According to r2SCAN meta-GGA, junitoite (CaZn₂Si₂O₇·H₂O) has an incompressibility of 101 GPa. At the r2SCAN meta-GGA level, Sc4AgInGa2 [R-3m] shows an incompressibility of 82 GPa. At the r2SCAN meta-GGA level, Mn₂Pt₅Zn [Pbam] shows an incompressibility of 208 GPa. At the r2SCAN meta-GGA level, ZrTi₂Ni₄Sb₄ [I4̄2m] shows an incompressibility of 122 GPa. According to DFT (PBEsol), In2AlP2As [I4/mmm] has an incompressibility of 86 GPa. According to r²SCAN+rVV10, C₂₂H₃₄Co₂N₂O₂₀ [P1̄] has an incompressibility of 30 GPa. At the r²SCAN+rVV10 level, InMoTe₂Br [Pca2₁] shows an incompressibility of 26 GPa. According to rVV10, Ag₂IrBr₆ [R3̄] (on the lattice of Ag2IrCl6) has an incompressibility of 71 GPa. At the SevenNet-0 (machine-learned potential) level, RuRh₄Ga₅ [P4/mmm] shows an incompressibility of 187 GPa. At the r2SCAN meta-GGA level, Ca₄ZnO₅ [C2/m] shows an incompressibility of 124 GPa. Measurements on BAsO4 (I-4) find a bulk modulus of 49 GPa (powder, high-pressure X-ray diffraction). According to r2SCAN meta-GGA, cristobalite-type boron arsenate has an incompressibility of 58 GPa. At the r2SCAN meta-GGA level, Sc₄RuGa₃ [P4/mmm] shows an incompressibility of 98 GPa. According to SevenNet-0 (machine-learned potential), Zn₂Hf₇O₁₆ [R3̄] has an incompressibility of 182 GPa. According to HSE06+D3(BJ), C14H8Se2 [P21/c] (on the lattice of C14H8S2) has an incompressibility of 16 GPa. According to DFT (PBEsol), NiAg₈In₅ [Amm2] has an incompressibility of 98 GPa. At the r2SCAN meta-GGA level, Ce6YO12 [R-3] shows an incompressibility of 151 GPa. According to r2SCAN meta-GGA, Sr₂BiAuO₆ [C2/m] has an incompressibility of 105 GPa. At the r2SCAN meta-GGA level, CuZn₃InS₅ [P1] shows an incompressibility of 76 GPa. At the revTPSS level, TiV₃ [P4/nmm] shows an incompressibility of 165 GPa. At the r2SCAN meta-GGA level, SrLa₂O₄ [I4̄2d] shows an incompressibility of 106 GPa. According to r2SCAN meta-GGA, KH₂C₁₀O₈S₄ [P1̄] has an incompressibility of 15 GPa. According to r2SCAN meta-GGA, Ca₄O₃F₂ [C2/m] has an incompressibility of 85 GPa. As measured, Mn3V2O8 (Cmce) has a bulk modulus of 116 GPa (high-pressure XRD to 12 GPa). At the r²SCAN+U level, Mn₃V₂O₈ (manganese orthovanadate) [Cmce] shows an incompressibility of 113 GPa. At the r²SCAN+U level, K₂Fe₃O₄ [Ibam] shows an incompressibility of 44 GPa. At the r²SCAN+rVV10 level, Sr₆IrPt [Amm2] shows an incompressibility of 23 GPa. According to r2SCAN meta-GGA, DyMn₆Sn₆ [P6/mmm] has an incompressibility of 65 GPa. According to PET-OMAD-S (machine-learned potential), RbYBiH [R3m] has an incompressibility of 15 GPa. Experimentally, LaB6 (Pm-3m) has a bulk modulus of 173 GPa (CaB6 type). According to vdW-DF3-opt2, LaB6 [Pm-3m] has an incompressibility of 179 GPa. At the r2SCAN meta-GGA level, Sr₃N₂ (strontium nitride) [R3̄c] shows an incompressibility of 58 GPa. According to r2SCAN meta-GGA, Re₄TcC₃ [P6₃/mmc] has an incompressibility of 411 GPa. At the r2SCAN meta-GGA level, Y₄Al₄O₁₁ [P1] shows an incompressibility of 186 GPa. At the r2SCAN meta-GGA level, Pt₃Ge₂ [Pnma] shows an incompressibility of 186 GPa.